First-principles data

Task: estimate the DFT (r2SCAN) result for Ag3Sn [#44].
Answer: shear modulus μ 23.0 GPa, tensile modulus 63.4 GPa, Poisson coefficient 0.38, density 9.66 g/cm^3, modulus of hydrostatic compression 84.9 GPa and universal elastic anisotropy index 0.36
In the lab, Ag3Sn (Cu3Ti type (oP8), Pmmn) shows a density of 9.93 g/cm³. In the lab, Ag3Sn (Pmmn) shows a Young's modulus of 78.9 GPa (nanoindentation).

Q: What does r²SCAN+rVV10 give for SrLaTe2 [#166]?
A: The average Bader volume of Sr is 20.3 Å3, the average Bader volume of La is 25.1 Å3 and the average Bader volume of Te is 47.3 Å3.

Task: estimate the DFT (r2SCAN) result for pyrochlore Pr2Ru2O7.
Answer: distance between the nearest ruthenium and oxygen atoms 2.02 Å and distance between the nearest praseodymium and oxygen atoms 2.26 Å

Q: What does r²SCAN + SOC give for Rb6H4S [Cmcm]?
A: The energy separation of the spin-split valence bands is 0.00 meV, the valence-band spin-splitting constant is 0.00 eV Å, the conduction-band spin splitting Δ_c is 0.00 meV and the linear spin-splitting coefficient of the conduction band is 0.00 eV Å.

Task: estimate the DFT (r2SCAN) result for SrDy2O4 [#62] (600 K).
Answer: κ_L,a 1.7 W/(m K), κ_lat (b axis) 3.6 W/(m K) and phonon thermal conductivity parallel to c 1.7 W/(m K)

Task: estimate the DFT (r2SCAN) result for Heusler Fe2VGe.
Answer: calculated band gap 0.00 eV

Task: estimate the PET-OMat-S (machine-learned potential) result for B4N2PAs [#156] (under an applied pressure of 3 GPa).
Answer: lowest zone-center optical phonon frequency (negative if imaginary) 131.0 1/cm

Task: estimate the DFT (r2SCAN) result for ScInO3 [#62].
Answer: effective mass of electrons along the crystallographic c axis 0.42 m0, m_e* along a 0.44 m0 and conduction-band effective mass along b 0.49 m0

Q: What does DFT (r2SCAN) give for MgAu2Al [#225]?
A: The DOS at the Fermi level is 0.25 per eV per atom.

Q: What does r²SCAN+rVV10 with HSE06 band edges give for the LiCl(100)/Zr3GeO8(001) heterojunction?
A: The ΔE_v (LiCl relative to Zr3GeO8) is 0.119 eV and the ΔE_c (LiCl relative to Zr3GeO8) is 2.30 eV.

Q: What does DFT (r2SCAN) give for Mn2Pd9Sb [#123] (remark: metallic, and in good metals electrons carry most of the heat)?
A: The B/G ratio is 3.12, the longitudinal wave velocity is 4.64 km/s, the transverse sound velocity is 2.20 km/s, the mean acoustic wave velocity is 2.47 km/s, the T_D is 297 K and the κ_ph,min is 0.82 W/(m K).

Q: What does DFT (r2SCAN) give for pyrite-type PtO2?
A: The Fermi-level density of states g(E_F) in the presence of SOC is 0.08 per eV per atom and the spin-orbit-corrected cohesive energy E_coh is 4.21 eV per atom.

Q: What does DFT (r2SCAN) give for ZnCo2Se4 [Fd-3m]?
A: The Se quadrupolar asymmetry parameter η_Q is 0.00.

Q: What does DFT (r2SCAN) give for Na2Cd3(P2O7)2 [#2]?
A: The B_0 is 77 GPa.

Q: What does hybrid DFT (HSE06) give for Rb2K3WO6 [#12]?
A: The calculated band gap is 0.69 eV.

Task: estimate the SCAN result for MgRuAgSi [F-43m].
Answer: volume 14.2 Å³ per atom

Task: estimate the DFT (r2SCAN) result for Ba7Sr5Mo4N16 [#4].
Answer: volume 20.0 Å³ per atom

Q: What does r²SCAN+rVV10 give for La4Bi2TeSe [P2/m]?
A: The Fermi-level density of states g(E_F) in the presence of SOC is 0.46 per eV per atom.

Q: What does r²SCAN+rVV10 give for laitakarite (Bi4Se3)?
A: The density is 8.30 g/cm^3, the decomposition energy (negative if stable) is 5 meV atom⁻¹, the atomisation energy per atom is 2.92 eV per atom and the Fermi-level density of states is 0.04 per eV per atom.

Task: estimate the r²SCAN+U+rVV10 result for Ag3MnBr6Cl2 [#12].
Answer: Cl quadrupolar coupling constant C_Q (absolute value) 38.6 MHz and highest nuclear quadrupole resonance frequency of chlorine 20.0 MHz

Q: What does DFT (r2SCAN) give for the point defect H_{i} in Zr2TiN [#71]?
A: The binding energy of an extra hydrogen atom to the host lattice is 0.78 eV, the relaxation volume of one H interstitial is 0.8 Å3 and the M_tot(host cell + one H atom) − M_tot(host cell) is 0.00 μ_B.

Q: What does r²SCAN+U give for MgCoBO4 [#62]?
A: The E_hull is 0.0 meV atom⁻¹ and the density is 4.35 g/cm^3.

Task: estimate the r²SCAN+rVV10 result for Ba2Zr6BCl17 [I4/m].
Answer: ab-plane effective electron mass 2.9 m0 and effective mass of electrons along the crystallographic c axis 14 m0

Q: What does rVV10 give for CaCd3F4Cl4 [#6]?
A: The formation energy per atom is -2.19 eV per atom.

Task: estimate the sX-LDA result for Mg2ScPd3 [P4/mmm].
Answer: calculated band gap 0.00 eV

Q: What does DFT (r2SCAN) give for MgS [#186] (starting from the P63mc structure)?
A: The volume is 22.6 Å³ per atom.
Measurements on MgS (Fm-3m) find a volume of 17.61 Å³/atom (diffraction).

Q: What does hybrid DFT (HSE06) give for O 1s core electrons in beta-Ga2O3 [#12]?
A: The E_B referred to the valence-band maximum (VBM) is 527.08 eV.

Task: estimate the r²SCAN with HSE06 band edges result for the point defect Mg_{i} in Cs4Mg3H10 [#64] (remark: further charges may be stable).
Answer: double donor level (2+/+) above E_v 2.61 eV, double donor level (2+/+) below E_c 1.66 eV, donor level (+/0) above E_v 3.05 eV and donor level (+/0) below E_c 1.22 eV

Task: estimate the DFT (r2SCAN) result for MgPd2 [#62].
Answer: ρλ product along the least favorable axis 30.0 ×10⁻¹⁶ Ω m²

Q: What does DFT (r2SCAN) give for the (100) surface of HoIr2 [Fd-3m] (ending in half a plane of Ho over 2 Ir)?
A: The mean in-plane tensile surface stress is 1.9 N/m.

Q: What does r²SCAN+rVV10 give for RhAuBi3 [#14]?
A: The Rh 4d projected DOS at the Fermi level (states/eV per Rh atom) is 0.55, the Au 5d projected DOS at the Fermi level (states/eV per Au atom) is 0.12, the Bi 6s projected DOS at the Fermi level (states/eV per Bi atom) is 0.046 and the Bi 6p projected DOS at the Fermi level (states/eV per Bi atom) is 0.50.

Task: estimate the r²SCAN+U result for MnNbCl6 [#163].
Answer: density 2.77 g/cm^3 and decomposition energy (negative if stable) 33 meV atom⁻¹